Benchmark for PuB4 (P4/mbm)

Density. Calculations give 9.45 g/cm³ with DFT-PBE and 9.33 g/cm³ with DFT-r2SCAN. In the lab it is 9.27 g/cm³ (tetragonal, theoretical density) and 9.36 g/cm³ (tetragonal, theoretical density).

Volume. Calculations give 10.09 Å³/atom with DFT-PBE and 10.23 Å³/atom with DFT-r2SCAN. In the lab it is 10.12 Å³/atom (diffraction).